DFT results

## HfRuPtZn (F-43m, cubic)
HSE results
computed band gap E_g: 0.00 eV

## alpha-quartz silica (P3221, trigonal), C_Si–Li_i pair
HSE results
remark: C_Si–Li_i can rearrange into a lower defect; some electrons of C_Si(-2) may be the host's own; the host may rearrange around C_Si(-2); the host may rearrange around Li_i(-1)
E_b (n-type limit, E_F = E_c, isolated defects minus complex): 1.77 eV

## Ba4As2O (001) with a Sb (0001) overlayer
r2SCAN+rVV10 with HSE06 band edges results
remark: this method failed a lab check: a barrier's change between two metals on one substrate
Schottky barrier Φ_n: 0.55 eV
Schottky barrier Φ_p: 0.58 eV

## silver chromium thiophosphate (P312, trigonal)
r²SCAN results
computed band gap E_g: 1.08 eV
expt.: AgCrP2S6 (P2/c): optical gap = 1.32 eV (300 K, absorption onset from transmission and reflection)